α-BaZn2As2 (Pnma) by r2SCAN with spin–orbit coupling -> SOC-induced valence-band spin splitting 0.00 meV, α (VB spin splitting) 0.00 eV Å, conduction-band spin splitting 0.00 meV, spin-splitting coefficient α_CB 0.00 eV Å
C14H9CuN6S (Ama2) by r2SCAN+rVV10 -> electron effective mass along [100] 3.3 m0, m_e* along b 3.4 m0, m_e*[001] 3.8 m0
Sc6Ni2Cu (Immm) by r2SCAN meta-GGA -> L* 78, CIELAB a* 0.00, CIELAB b* 5, CIE 1976 a,b chroma 5
Ca6RuO8 (Fm-3m) by r2SCAN meta-GGA -> effective mass of electrons 29.00 m0
AuCl3 (P21/c) by r2SCAN+rVV10 -> distance to the convex hull 0.0 meV atom⁻¹, cohesive energy per atom 2.39 eV per atom, crystal density 4.91 g/cm^3, formation energy with SOC -0.468 eV per atom; vs experimental value: density 4.7 g/cm³ (monoclinic, 298 K), formation enthalpy -118 kJ/mol (298 K)
PtZnAg2 (P4mm) by MACE-MPA-0 (machine-learned potential) -> lowest optical phonon frequency at Γ (imaginary shown as negative) 67.23 1/cm
GdPt2Sn (P63/mmc) by r2SCAN meta-GGA -> ρλ along the worst axis 24.4 ×10⁻¹⁶ Ω m², transport spin polarization -17 %
Bi4Si3S12 (I-43d) by r2SCAN+rVV10 -> rigidity modulus 24 GPa, tensile modulus 56 GPa
NiAl (110) (Pm-3m) deposited on GeTe (100) (Fm-3m) by r2SCAN+rVV10 -> shortest interatomic distance across the interface 2.37 angstrom, interface dipole potential 0.35 eV
LiH6I (Immm) by HSE06 hybrid DFT -> calculated smallest direct gap 5.88 eV, calculated band gap with SOC 5.65 eV, calculated minimum vertical band gap in the presence of SOC 5.71 eV
AlN/Al0.875Ga0.125N heterostructure (substrate: GaN(0001)) by HSE06 with spin–orbit coupling -> E_c(Al0.875Ga0.125N) - E_c(AlN) -0.273 eV, calculated E_g(AlN) 5.080 eV, calculated E_g(Al0.875Ga0.125N) 4.799 eV
TiIrF5 (R-3) by r2SCAN+U -> average volume per atom 14.8 Å3/atom
La2PtSn4 (Amm2) by r2SCAN meta-GGA -> La-5d N(E_F) per eV per La atom 0.48, La-4f N(E_F) per eV per La atom 0.088, Pt-5d N(E_F) per eV per Pt atom 0.22, Sn-5s N(E_F) per eV per Sn atom 0.037, Sn-5p N(E_F) per eV per Sn atom 0.28
Ca2P2Se6 (P21/c) by r2SCAN meta-GGA -> average volume per atom 25.3 Å3/atom; vs experimental value: volume 24.90 Å³/atom (diffraction)
FeSc2S4(111) surface (Fd-3m), half a plane of Sc termination above Fe by r2SCAN meta-GGA -> surface energy per unit area 0.73 J/m²
CaPd2As4 (I4/mmm) by r2SCAN meta-GGA -> formation energy -0.42 eV per atom
ordered Na0.5Li1.5RuO3 (C2/m) by r2SCAN meta-GGA -> nearest-neighbour bond length d(Ru–O) 1.97 angstrom, nearest-neighbour bond length d(Li–O) 1.99 angstrom, nearest-neighbour bond length d(Na–O) 2.24 angstrom
Na2LaAcTe4 (P2/m) by r2SCAN+rVV10 -> mean Bader charge on sodium atoms 0.86 e, mean Bader charge on lanthanum atoms 1.76 e, mean Bader charge on actinium atoms 1.90 e, mean Bader charge on tellurium atoms -1.35 e
LiSbP2O7 (C2) by r2SCAN meta-GGA -> average volume per atom 11.8 Å3/atom
CrAu14Ge (Amm2) by r2SCAN meta-GGA -> DOS at the Fermi level 0.33 per eV per atom
Mg2CrO4 (C2/c) by HSE06 hybrid DFT -> largest absolute integrated magnetization in any Cr atomic sphere 1.71 Bohr magnetons
Lu5Pd2In4 (Pbam) by r2SCAN meta-GGA -> unscreened plasma frequency 3.17 eV, rms Fermi velocity ⟨v_F²⟩^(1/2) 4.19 ×10⁵ m/s, product of electrical resistivity ρ and carrier mean free path λ 22.6 ×10⁻¹⁶ Ω m², minimum unscreened plasma frequency 1.98 eV, maximum plasma energy ħω_p 4.44 eV, electrical resistivity times electron mean free path (ρ·λ) for transport along the best axis 13.2 ×10⁻¹⁶ Ω m²
Sr2ZnO3 (Pnma), antisite Sr on the Zn sublattice by r2SCAN with HSE06 band edges -> FWHM at room temperature of the luminescence from electron capture by a centre of charge +1 0.55 eV
CsHS (P21/m) by G0W0+BSE -> E_b (lowest direct exciton) 0.806 eV, E_X (lowest bright state) 4.817 eV, n at 589 nm including e–h interaction 1.746
Mg2ZnSSeTe (C2) by HSE06 hybrid DFT -> mean Mg–neighbor distance (4 nearest neighbors) 2.586 angstrom, mean Zn–neighbor distance (4 nearest neighbors) 2.545 angstrom
RuOBr2 (Immm) by r2SCAN+rVV10 -> average volume per atom 20.6 Å3/atom
Li3TaO4 (Pmn21) by HSE06 hybrid DFT -> calculated smallest direct gap 7.24 eV; vs experimental value: Li3TaO4 (alloy, Fm-3m): smallest direct gap 4.95 eV (diffuse reflectance)
SrPdAuGa2 (Cmme), neutral antisite Au on the Ga sublattice (4-fold site), 30-site supercell by r2SCAN meta-GGA -> average outward displacement of the defect's nearest neighbors 0.153 angstrom, maximum displacement of a host atom from its unrelaxed position 0.156 angstrom
Sr2Ni3Ge5 (Ibam) by r2SCAN meta-GGA -> ε′(633 nm) -3.9, imaginary part of the dielectric function at 633 nm 13
Ca6IrTe2 (P-62m) by r2SCAN+rVV10 -> DOS at the Fermi level 0.27 per eV per atom
Ag2GeO3 (P212121) by r2SCAN meta-GGA -> averaged LO-phonon energy E_LO 39 meV
Sc2ZrRu3 (P-3m1) by r2SCAN meta-GGA -> magnitude of the Zr quadrupole coupling constant 2.98 MHz, position of the highest-frequency peak in the zirconium NQR spectrum 0.893 MHz